{"formula": "Ba₂Mg₄Bi₃As (barium magnesium bismuth arsenide)", "sg": "#8", "xc": "PBEsol", "direction-averaged CLTE at 300 K [ppm/K]": 14.28, "Grüneisen constant γ at 300 K": 1.289, "Cp (300 K) [J/(mol K)]": 243.4, "S_298.15 [J/(mol K)]": 412.9}
{"formula": "CSi7", "sg": "P3m1", "xc": "PBEsol", "remark": "doubtful: differences from other cells or methods may come from unequal k-meshes, smearings or other settings", "direction-averaged CLTE at 300 K [ppm/K]": -0.119, "Grüneisen constant γ at 300 K": -0.019, "S_298.15 [J/(mol K)]": 166.56}
{"formula": "rock-salt SnTe", "sg": "#225", "measured": "linear thermal expansion coefficient = 21 10⁻⁶/K (cubic, 270 K), heat capacity = 12.422 cal/(mol K) (298 K), standard entropy = 103 J/(mol K) (cubic)", "xc": "PBEsol", "direction-averaged CLTE at 300 K [ppm/K]": 18.73, "Grüneisen constant γ at 300 K": 2.105, "Cp (300 K) [J/(mol K)]": 50.96, "S_298.15 [J/(mol K)]": 100.26}
{"formula": "NaLi₃ intermetallic", "sg": "#225", "xc": "PBE", "direction-averaged CLTE at 300 K [ppm/K]": 45.28, "Grüneisen constant γ at 300 K": 1.003, "Cp (300 K) [J/(mol K)]": 98.92, "S_298.15 [J/(mol K)]": 134.48}
{"formula": "IrRh intermetallic", "sg": "#123", "xc": "PET-OMAD-S (machine-learned potential)", "direction-averaged CLTE at 300 K [ppm/K]": 6.493, "Grüneisen constant γ at 300 K": 2.284, "Cp (300 K) [J/(mol K)]": 47.90, "S_298.15 [J/(mol K)]": 64.26}
{"formula": "B2 RhIn", "xc": "PBEsol", "direction-averaged CLTE at 300 K [ppm/K]": 11.24, "Grüneisen constant γ at 300 K": 2.369, "Cp (300 K) [J/(mol K)]": 49.82, "S_298.15 [J/(mol K)]": 74.40}
{"formula": "AlRh intermetallic", "sg": "#166", "xc": "PBEsol", "direction-averaged CLTE at 300 K [ppm/K]": 8.663, "Grüneisen constant γ at 300 K": 1.959, "Cp (300 K) [J/(mol K)]": 45.44, "S_298.15 [J/(mol K)]": 50.54}
{"formula": "B1 NaI", "measured": "linear thermal expansion coefficient = 45.5 10⁻⁶/K (293 K), Grüneisen parameter = 1.9 (298.15 K, thermodynamic), heat capacity = 52.09 J/(mol K) (298 K), standard entropy = 98 J/(mol K) (298 K)", "xc": "LDA", "direction-averaged CLTE at 300 K [ppm/K]": 36.79, "Grüneisen constant γ at 300 K": 1.744, "Cp (300 K) [J/(mol K)]": 51.62, "S_298.15 [J/(mol K)]": 94.34}